Simulation summary

## Pb2SmAl3O8 (space group Pn-3m)
r2SCAN results
electronic permittivity: 3.64
ionic permittivity: 10.9
refractive index: 1.91
birefringence: 0.000
reflectance below the gap: 0.098
electronic polarisability: 24.0 Å³ per formula unit

## cubic BaCl2 (space group Fm-3m)
HSE06 results
electronic permittivity: 2.76
refractive index: 1.66
birefringence: 0.000
reflectance below the gap: 0.062
electronic polarisability: 8.54 Å³ per formula unit
experiment: BaCl2 (α, Pnma): refractive index 1.736

## lanthanum iron fluoride (LaFeF6) (space group Fm-3m)
r2SCAN+U and HSE06 results
remark: has imaginary modes
electronic permittivity: 2.05
ionic permittivity: 5.19
refractive index: 1.43
birefringence: 0.000
reflectance below the gap: 0.031
electronic polarisability: 9.63 Å³ per formula unit

## Ag3Sc3TiSe8 (space group R-3m)
HSE06 results
electronic permittivity: 8.72
refractive index: 2.95
birefringence: 0.309
reflectance below the gap: 0.244
electronic polarisability: 59.2 Å³ per formula unit

## yttrium magnesium scandium selenide (YMgScSe4) (space group Imma)
HSE06 results
electronic permittivity: 5.80
refractive index: 2.41
birefringence: 0.045
reflectance below the gap: 0.171
electronic polarisability: 26.9 Å³ per formula unit

## calcium platinum oxide (Ca4PtO6) (space group R-3c)
r2SCAN results
electronic permittivity: 4.33
ionic permittivity: 10.8
refractive index: 2.08
birefringence: 0.068
reflectance below the gap: 0.123
electronic polarisability: 17.6 Å³ per formula unit

## SrTaSbO6 (space group P-31c)
HSE06 results
electronic permittivity: 3.40
refractive index: 1.85
birefringence: 0.239
reflectance below the gap: 0.088
electronic polarisability: 13.9 Å³ per formula unit

## CsBa2Cr2F11 (space group I4/mmm)
r2SCAN+U and HSE06 results
electronic permittivity: 2.21
ionic permittivity: 4.84
refractive index: 1.49
birefringence: 0.013
reflectance below the gap: 0.038
electronic polarisability: 18.9 Å³ per formula unit

## Zn4P6N12Te (space group I-43m)
HSE06 results
electronic permittivity: 4.27
refractive index: 2.07
birefringence: 0.000
reflectance below the gap: 0.121
electronic polarisability: 35.6 Å³ per formula unit

## strontium aluminum oxide (SrAl4O7) (space group C2/c)
r2SCAN results
electronic permittivity: 2.66
ionic permittivity: 4.53
refractive index: 1.63
birefringence: 0.034
reflectance below the gap: 0.057
electronic polarisability: 13.4 Å³ per formula unit
experiment: refractive index 1.64 (at 589 nm, greatest principal value)

## magnesium mercury selenide (Mg2HgSe3) (space group Cmc21)
HSEsol results
electronic permittivity: 5.37
lowest optical vibration at Γ: 33 cm⁻¹
highest vibration at Γ, with the longitudinal shift: 325 cm⁻¹

## barium lanthanum iridium oxide (Ba3LaIrO6) (space group R-3c)
HSE06 results
electronic permittivity: 4.42
refractive index: 2.10
birefringence: 0.140
reflectance below the gap: 0.126
electronic polarisability: 23.6 Å³ per formula unit

## iron palladium fluoride (FePdF6) (space group R-3)
r2SCAN+U and HSE06 results
electronic permittivity: 3.23
ionic permittivity: 3.62
refractive index: 1.80
birefringence: 0.065
reflectance below the gap: 0.081
electronic polarisability: 10.3 Å³ per formula unit

## AgBC4N4 (space group P-43m)
r2SCAN results
electronic permittivity: 2.44
ionic permittivity: 0.69
refractive index: 1.56
birefringence: 0.000
reflectance below the gap: 0.048
electronic polarisability: 14.6 Å³ per formula unit

## lead titanium oxide (Pb3Ti2O7) (space group I4/mmm)
HSE06 results
electronic permittivity: 6.71
refractive index: 2.59
birefringence: 0.045
reflectance below the gap: 0.196
electronic polarisability: 25.0 Å³ per formula unit

## RbBS2 (space group R-3c)
r2SCAN and r2SCAN+rVV10 results
electronic permittivity: 3.32
ionic permittivity: 2.42
refractive index: 1.82
birefringence: 0.332
reflectance below the gap: 0.085
electronic polarisability: 11.0 Å³ per formula unit

## Hf-Fe-Rh-Al compound HfFeRhAl (space group F-43m)
HSE06 results
electronic permittivity: 28.1
refractive index: 5.30
birefringence: 0.000
reflectance below the gap: 0.466
electronic polarisability: 12.4 Å³ per formula unit

## Ba2TiSi2O8 (space group P4bm)
HSE06 results
electronic permittivity: 3.03
refractive index: 1.74
birefringence: 0.017
reflectance below the gap: 0.073
electronic polarisability: 18.3 Å³ per formula unit
experiment: refractive index 1.775 (fresnoite), size of the birefringence 0.01 (fresnoite, single crystal, at 589 nm, synthetic)

## SnSb2O6 (space group P-31m)
r2SCAN results
electronic permittivity: 4.65
ionic permittivity: 31.5
refractive index: 2.16
birefringence: 0.001
reflectance below the gap: 0.134
electronic polarisability: 16.9 Å³ per formula unit

## In2(CN2)3 (space group R-3c)
HSE06 results
electronic permittivity: 3.68
refractive index: 1.92
birefringence: 0.564
reflectance below the gap: 0.099
electronic polarisability: 17.5 Å³ per formula unit

## yttrium vanadium fluoride (YVF5) (space group C2/c)
HSE06 results
electronic permittivity: 2.18
refractive index: 1.48
birefringence: 0.035
reflectance below the gap: 0.037
electronic polarisability: 7.11 Å³ per formula unit

## strontium calcium phosphide (SrCa2P2) (space group P-3m1)
r2SCAN and r2SCAN+rVV10 results
electronic permittivity: 6.05
ionic permittivity: 6.85
refractive index: 2.46
birefringence: 0.068
reflectance below the gap: 0.178
electronic polarisability: 21.2 Å³ per formula unit

## nickel niobium oxide (NiNb2O6) (space group C2/m)
r2SCAN+U and HSE06 results
remark: has imaginary modes
electronic permittivity: 5.40
refractive index: 2.32
birefringence: 0.329
reflectance below the gap: 0.159
electronic polarisability: 14.5 Å³ per formula unit
highest polar longitudinal frequency: 844 cm-1

## lanthanum bismuth sulfide (La4Bi2S9) (space group Pnma)
HSE06 results
electronic permittivity: 8.12
refractive index: 2.85
birefringence: 0.046
reflectance below the gap: 0.231
electronic polarisability: 62.1 Å³ per formula unit

## Ag(C4H4N2)(NO2) (space group C2/c)
HSE06 results
electronic permittivity: 3.07
refractive index: 1.75
birefringence: 0.306
reflectance below the gap: 0.075
electronic polarisability: 13.9 Å³ per formula unit

## Ba3NF3 (space group P21/m)
HSE06 results
electronic permittivity: 3.34
refractive index: 1.83
birefringence: 0.144
reflectance below the gap: 0.085
electronic polarisability: 16.7 Å³ per formula unit

## GeAsP (space group C2)
HSE06 results
electronic permittivity: 8.36
refractive index: 2.89
birefringence: 0.250
reflectance below the gap: 0.236
electronic polarisability: 12.9 Å³ per formula unit

## CaCu2GeS4 (space group I-42m)
r2SCAN results
electronic permittivity: 6.71
ionic permittivity: 3.17
refractive index: 2.59
birefringence: 0.051
reflectance below the gap: 0.196
electronic polarisability: 25.6 Å³ per formula unit

## TlPbI3 (space group Cmcm)
HSE06 results
electronic permittivity: 5.99
refractive index: 2.45
birefringence: 0.134
reflectance below the gap: 0.176
electronic polarisability: 30.3 Å³ per formula unit

## CaMg3SiN4 (space group I41/a)
r2SCAN results
electronic permittivity: 4.61
ionic permittivity: 9.62
refractive index: 2.15
birefringence: 0.069
reflectance below the gap: 0.133
electronic polarisability: 14.1 Å³ per formula unit

## strontium tin telluride (SrSn2Te3) (space group Immm)
r2SCAN and r2SCAN+rVV10 results
remark: has imaginary modes
electronic permittivity: 19.5
refractive index: 4.42
birefringence: 1.257
reflectance below the gap: 0.398
electronic polarisability: 41.7 Å³ per formula unit
highest polar longitudinal frequency: 164 cm-1

## lead zirconium titanium oxide (Pb5Zr3Ti2O15) (space group R3m)
HSE06 results
electronic permittivity: 5.52
refractive index: 2.35
birefringence: 0.084
reflectance below the gap: 0.162
electronic polarisability: 49.6 Å³ per formula unit
experiment: PbZr0.6Ti0.4O3 (alloy, R3m): refractive index 2.45 (film, at 800 nm, ellipsometry)